DFT results

[r²SCAN] CsLiSO3·2H2O (space group Cm): electron polaron coupling constant α = 6.01, Frohlich coupling strength for holes = 11.8, mean energy of the longitudinal polar phonons = 36 meV
[PBEsol] In2Ga2AlAs5 (space group Imm2): shear modulus (VRH average) = 34.60 GPa, Young's modulus (Voigt–Reuss–Hill average) = 87.82 GPa, ν (Hill average) = 0.269, hardness (Vickers, empirical estimate) = 5.224 GPa, vL (polycrystal) = 4.606 km s⁻¹, vt (polycrystal) = 2.588 km s⁻¹
[r²SCAN] RuMgLaSrO6(11-1) surface (space group Pc) (remark: may be polar): surface energy per unit area = 1.46 J/m^2
[r²SCAN] RhPd3Pt3 (space group R-3): electric field gradient Vzz at Rh = 0.47 ×10²¹ V/m², ηQ(Rh) = 0.00, electric field gradient Vzz at Pd = -0.85 ×10²¹ V/m², ηQ(Pd) = 0.90, unsigned quadrupole coupling constant (QCC) of Pd = 13.6 MHz, position of the highest-frequency peak in the palladium NQR spectrum = 3.65 MHz
[LDA] AuHfSiAs (space group P4/nmm): heat of formation = -0.47 eV/atom
[r²SCAN] SnSc2O (space group Pnma): net magnetization = 0.081 T, spin polarization at EF = 8 %
[r2SCAN+rVV10 with HSE06 band edges] Bi2La4S9 (space group Pnma), Vac_{Bi}, Wyckoff position 4c at (0.43, 0.25, 0.44) (remark: further charges may be stable): E(+1/-1) - E_VBM = 0.70 eV, E_CBM - E(+1/-1) = 1.01 eV, E(-1/-3) - E_VBM = 0.95 eV, E_CBM - E(-1/-3) = 0.75 eV
[r2SCAN+U] OsFe2Mn2F15 (space group R-3c): crystallographic density Dx = 4.32 g cm⁻³, ΔE vs. competing phases = 16 meV per atom
[r2SCAN shifted to the HSE06 gap] Ga2Si2O7 (space group P2_1/c): refractive index (589 nm, nearly ⊥ bc plane) = 1.69, real part of the refractive index for E ∥ b at 589 nm = 1.71, refractive index (589 nm, 6° from c) = 1.72
[Boltzmann equation in r2SCAN] Hf2Cu3NaO6 (space group C2/m), temperature: 300: κl,avg (300 K, phonon BTE, r2SCAN) = 6.97 W m⁻¹ K⁻¹, lattice thermal conductivity along the least conductive direction at room temperature (r2SCAN) = 5.21 W m⁻¹ K⁻¹, r2SCAN anisotropy ratio (max/min) of the lattice thermal conductivity κL at room temperature = 1.9, mean relative phonon linewidth at room temperature (r2SCAN) = 2.1 %, wave-like tunneling fraction of the lattice thermal conductivity at room temperature from the Boltzmann transport equation with r2SCAN = 3.33 %
[r2SCAN+rVV10] In2BaP2 (space group P2_1/m): root-mean-square displacement of phosphorus atoms along a at 298 K = 0.100 Å, rms vibrational amplitude of P in the b direction at 298 K = 0.089 Å, root-mean-square displacement of phosphorus along the c axis at 298 K = 0.098 Å
[r²SCAN] marcasite FeS2 (space group Pnnm), +1.5% biaxial strain in the (001) plane: cell length a = 4.495 Å, b-axis lattice constant = 5.482 Å, lattice parameter c = 3.358 Å, crystallographic density Dx = 4.816 g cm⁻³, average nearest-neighbor distance ⟨dNN⟩ = 2.238 Å, min. S–1NN distance = 2.229 Å; vs measured: FeS2 (marcasite, Pnnm): a = 4.447, b = 5.429, c = 3.385 Å (single crystal, 160 K, Pnnm setting, single-crystal X-ray diffraction, on the paper's own axes); unstrained FeS2 (marcasite, Pnnm): density 4.9 g/cm³
[r2SCAN+rVV10] RhGdBr6 (space group C2): energy above the hull (EAH) = 48 meV per atom, cohesive energy = 3.67 eV/atom, crystallographic density Dx = 5.15 g cm⁻³
[PET-OMat-S (machine-learned potential)] TaYN2 (space group P6_3/mmc) (remark: without LO-TO splitting): highest-frequency Γ mode without LO–TO splitting = 655 1/cm
[r2SCAN with HSE06 band edges] gamma-Y2Si2O7, O_{i}: E(+2/+1) - E_VBM = 0.80 eV, E_CBM - E(+2/+1) = 5.92 eV, E(+1/0) - E_VBM = 0.93 eV, E_CBM - E(+1/0) = 5.80 eV, E(0/-2) - E_VBM = 2.85 eV, E_CBM - E(0/-2) = 3.88 eV
[r2SCAN, for the best-conducting or the mean polarisation] W2MoO7F2 (space group C2): energy ħω_pl of the lowest plasma resonance (highest-conductivity or mean polarisation) = 2.20 eV